{"formula": "LaNb2Ge2", "sg": "I4/mmm", "xc": "r2SCAN, harmonic", "first phonon band gap edge ratio from r2SCAN (upper/lower, 1 when there is no gap)": 1, "r2SCAN ZPE [meV per atom]": 31.2, "entropy of lattice vibrations at 298 K at the r2SCAN level [J/(mol K)]": 163.0}
{"formula": "Zr3Ti", "sg": "Imm2", "xc": "r²SCAN", "E_hull [meV per atom]": 61, "crystal binding energy relative to isolated atoms [eV per atom]": 5.38, "Fermi-level density of states [per eV per atom]": 0.93, "bare linear specific-heat coefficient γb [mJ/(mol K²)]": 8.76, "volumetric mass density [g/cm³]": 6.07}
{"formula": "Fe3In2", "sg": "R-3m", "xc": "PBEsol+DMFT", "electronic heat capacity coefficient [mJ/(mol K²)]": 118.70}
{"formula": "U(PO4)Cl", "sg": "Cmcm", "xc": "r2SCAN+U", "isochoric heat capacity CV at T = 50 K [J/(mol K)]": 28.7, "isochoric heat capacity CV at T = 100 K [J/(mol K)]": 65.8, "isochoric heat capacity CV at T = 200 K [J/(mol K)]": 105.0, "isochoric heat capacity CV at T = 298 K [J/(mol K)]": 126.0, "isochoric heat capacity CV at T = 600 K [J/(mol K)]": 156.1, "isochoric heat capacity CV at T = 1000 K [J/(mol K)]": 166.6}
{"formula": "NbZn4", "sg": "R-3m", "xc": "PBEsol+DMFT", "electronic heat capacity coefficient [mJ/(mol K²)]": 6.100}
{"formula": "ThB6 (thorium hexaboride)", "sg": "Pm-3m", "xc": "r²SCAN", "E_hull [meV per atom]": 0.0, "crystal binding energy relative to isolated atoms [eV per atom]": 6.68, "Fermi-level density of states [per eV per atom]": 0.20, "bare linear specific-heat coefficient γb [mJ/(mol K²)]": 3.29, "volumetric mass density [g/cm³]": 7.11, "ΔEf with SOC [eV per atom]": -0.519, "experiment": "cohesive energy = 6.26 eV per atom (cubic, atomization energy from thermochemical data at 298 K), Sommerfeld coefficient = 4.802 mJ/(mol K²), density = 7.1 g/cm³ (given as specific gravity), formation enthalpy = -0.3376 eV/atom (cubic, 298 K)"}
{"formula": "BaNiRhP2", "sg": "I-4m2", "xc": "PBEsol+DMFT", "electronic heat capacity coefficient [mJ/(mol K²)]": 10.480}
{"formula": "Co2B (dicobalt boride)", "sg": "I4/mcm", "case": "-1.2% biaxial strain in the (001) plane", "xc": "PBEsol+DMFT", "electronic heat capacity coefficient [mJ/(mol K²)]": 29.592, "experiment": "unstrained Co2B (I4/mcm): Sommerfeld coefficient = 13.401 mJ/(mol K²)"}
{"formula": "SrMg3Ge2", "sg": "Pn-3m", "xc": "PET-OMAD-S (machine-learned potential)", "mean coefficient of linear thermal expansion at T = 300 K [ppm/K]": 16.51, "Grüneisen constant γ at 300 K": 1.279, "constant-pressure heat capacity at 300 K [J/(mol K)]": 145.86, "entropy at 298.15 K [J/(mol K)]": 221.04}
{"formula": "Heusler Co2FeGe", "xc": "r²SCAN", "isobaric heat capacity at 300 K [J/(mol K)]": 93.2, "specific heat c at T = 300 K [kJ/(kg K)]": 0.379, "electronic heat capacity [J/(mol K)]": 0.4}
{"formula": "Th3Sb2As2", "sg": "I213", "xc": "r2SCAN+rVV10, harmonic, at constant volume", "harmonic heat capacity at 298 K by r2SCAN [J/(mol K)]": 169.4}
{"formula": "Ca8Pd2Zn", "sg": "Cm", "xc": "r²SCAN", "E_hull [meV per atom]": 73, "crystal binding energy relative to isolated atoms [eV per atom]": 2.68, "Fermi-level density of states [per eV per atom]": 0.74, "bare linear specific-heat coefficient γb [mJ/(mol K²)]": 19.1, "volumetric mass density [g/cm³]": 2.86}
{"formula": "Y2RuZn4", "sg": "P4/nmm", "xc": "r²SCAN", "E_hull [meV per atom]": 0.0, "crystal binding energy relative to isolated atoms [eV per atom]": 3.35, "Fermi-level density of states [per eV per atom]": 0.13, "bare linear specific-heat coefficient γb [mJ/(mol K²)]": 2.24, "volumetric mass density [g/cm³]": 7.12}
{"formula": "AlB2-type ThAl2", "xc": "r²SCAN", "E_hull [meV per atom]": 0.0, "crystal binding energy relative to isolated atoms [eV per atom]": 4.88, "Fermi-level density of states [per eV per atom]": 0.15, "bare linear specific-heat coefficient γb [mJ/(mol K²)]": 1.08, "volumetric mass density [g/cm³]": 6.75, "ΔEf with SOC [eV per atom]": -0.513, "experiment": "density = 6.822 g/cm³ (X-ray density), formation enthalpy = -140 kJ/mol (298 K, direct synthesis calorimetry)"}
{"formula": "Hf4AuGa3", "sg": "Pmm2", "xc": "r²SCAN", "E_hull [meV per atom]": 59, "crystal binding energy relative to isolated atoms [eV per atom]": 5.21, "Fermi-level density of states [per eV per atom]": 0.65, "bare linear specific-heat coefficient γb [mJ/(mol K²)]": 12.24, "volumetric mass density [g/cm³]": 12.27, "ΔEf with SOC [eV per atom]": -0.558}
{"formula": "Co2IrPd", "sg": "R-3m", "xc": "r²SCAN", "E_hull [meV per atom]": 89, "crystal binding energy relative to isolated atoms [eV per atom]": 5.09, "Fermi-level density of states [per eV per atom]": 1.03, "bare linear specific-heat coefficient γb [mJ/(mol K²)]": 9.72, "volumetric mass density [g/cm³]": 13.29, "ΔEf with SOC [eV per atom]": 0.077}
{"formula": "YCuS2", "sg": "P212121", "xc": "r²SCAN", "isochoric heat capacity CV at T = 50 K [J/(mol K)]": 28.8, "isochoric heat capacity CV at T = 100 K [J/(mol K)]": 59.6, "isochoric heat capacity CV at T = 200 K [J/(mol K)]": 85.2, "isochoric heat capacity CV at T = 298 K [J/(mol K)]": 92.4, "isochoric heat capacity CV at T = 600 K [J/(mol K)]": 98.0, "isochoric heat capacity CV at T = 1000 K [J/(mol K)]": 99.2}
{"formula": "V5MnSi2", "sg": "P-4m2", "xc": "r²SCAN", "E_hull [meV per atom]": 0.0, "crystal binding energy relative to isolated atoms [eV per atom]": 5.00, "Fermi-level density of states [per eV per atom]": 0.50, "bare linear specific-heat coefficient γb [mJ/(mol K²)]": 9.52, "volumetric mass density [g/cm³]": 6.11}
{"formula": "V5Co8", "sg": "R-3m", "xc": "PBEsol+DMFT", "electronic heat capacity coefficient [mJ/(mol K²)]": 62.91}
{"formula": "NbTaV", "sg": "Imma", "xc": "PBEsol+DMFT", "electronic heat capacity coefficient [mJ/(mol K²)]": 11.664}
{"formula": "BaAuGe", "sg": "P-6m2", "xc": "r²SCAN", "E_hull [meV per atom]": 37, "crystal binding energy relative to isolated atoms [eV per atom]": 3.84, "Fermi-level density of states [per eV per atom]": 0.79, "bare linear specific-heat coefficient γb [mJ/(mol K²)]": 5.58, "volumetric mass density [g/cm³]": 7.97, "ΔEf with SOC [eV per atom]": -0.735}
{"formula": "LaPt", "sg": "Cmcm", "xc": "r²SCAN", "300 K volume [Å³/atom]": 25.58, "density at 300 K [g/cm³]": 10.84, "static-lattice bulk modulus [GPa]": 89, "bulk modulus B at 0 K [GPa]": 88, "bulk modulus B at 300 K [GPa]": 85, "isobaric heat capacity at 300 K [J/(mol K)]": 51.2}
{"formula": "LaSb5O12", "sg": "R-3m", "xc": "r²SCAN", "isochoric heat capacity CV at T = 50 K [J/(mol K)]": 56, "isochoric heat capacity CV at T = 100 K [J/(mol K)]": 146, "isochoric heat capacity CV at T = 200 K [J/(mol K)]": 272, "isochoric heat capacity CV at T = 298 K [J/(mol K)]": 340, "isochoric heat capacity CV at T = 600 K [J/(mol K)]": 414, "isochoric heat capacity CV at T = 1000 K [J/(mol K)]": 436}
{"formula": "VFe2Pd6", "sg": "Fmmm", "xc": "r²SCAN", "E_hull [meV per atom]": 0.0, "crystal binding energy relative to isolated atoms [eV per atom]": 4.52, "Fermi-level density of states [per eV per atom]": 0.63, "bare linear specific-heat coefficient γb [mJ/(mol K²)]": 13.41, "volumetric mass density [g/cm³]": 10.36}
{"formula": "Sr2Si3", "sg": "Cmcm", "xc": "r²SCAN", "E_hull [meV per atom]": 22, "crystal binding energy relative to isolated atoms [eV per atom]": 3.97, "Fermi-level density of states [per eV per atom]": 0.42, "bare linear specific-heat coefficient γb [mJ/(mol K²)]": 5.00, "volumetric mass density [g/cm³]": 3.50, "experiment": "Sr2Si3 (phase not stated): density = 3.197 g/cm³ (X-ray)"}
{"formula": "Sr2IrPd3As4", "sg": "P-4m2", "xc": "r²SCAN", "E_hull [meV per atom]": 96, "crystal binding energy relative to isolated atoms [eV per atom]": 4.20, "Fermi-level density of states [per eV per atom]": 0.59, "bare linear specific-heat coefficient γb [mJ/(mol K²)]": 14.0, "volumetric mass density [g/cm³]": 8.31, "ΔEf with SOC [eV per atom]": -0.752}
{"formula": "fluorite-type nickel disilicide (NiSi2)", "case": "+2.4% biaxial strain in the (111) plane", "xc": "PBEsol+DMFT", "electronic heat capacity coefficient [mJ/(mol K²)]": 2.262}
{"formula": "olivine-type Mg2SiS4", "xc": "r²SCAN", "isochoric heat capacity CV at T = 50 K [J/(mol K)]": 23.8, "isochoric heat capacity CV at T = 100 K [J/(mol K)]": 72.8, "isochoric heat capacity CV at T = 200 K [J/(mol K)]": 128.1, "isochoric heat capacity CV at T = 298 K [J/(mol K)]": 149.8, "isochoric heat capacity CV at T = 600 K [J/(mol K)]": 167.3, "isochoric heat capacity CV at T = 1000 K [J/(mol K)]": 172.2}
{"formula": "Sc4NiRu2", "sg": "R-3m", "xc": "r²SCAN", "E_hull [meV per atom]": 107, "crystal binding energy relative to isolated atoms [eV per atom]": 5.21, "Fermi-level density of states [per eV per atom]": 0.42, "bare linear specific-heat coefficient γb [mJ/(mol K²)]": 6.93, "volumetric mass density [g/cm³]": 5.78}
{"formula": "MgMoIr2", "sg": "P4/mmm", "xc": "PBEsol+DMFT", "electronic heat capacity coefficient [mJ/(mol K²)]": 5.596}
{"formula": "CaMnGe3", "sg": "P63/mmc", "xc": "r²SCAN", "E_hull [meV per atom]": 85, "crystal binding energy relative to isolated atoms [eV per atom]": 3.73, "Fermi-level density of states [per eV per atom]": 0.23, "bare linear specific-heat coefficient γb [mJ/(mol K²)]": 2.75, "volumetric mass density [g/cm³]": 5.59}
{"formula": "MAX-phase Ti2GeC", "xc": "r2SCAN with the coupling to phonons", "Sommerfeld constant γ from r2SCAN [mJ/(mol K²)]": 5.43, "experiment": "Sommerfeld coefficient = 4.8 mJ/(mol K²) (MAX phase, low-temperature heat capacity)"}